Europium
Ionization energy: 547 kJ/mol

Gadolinium
Ionization energy: 593 kJ/mol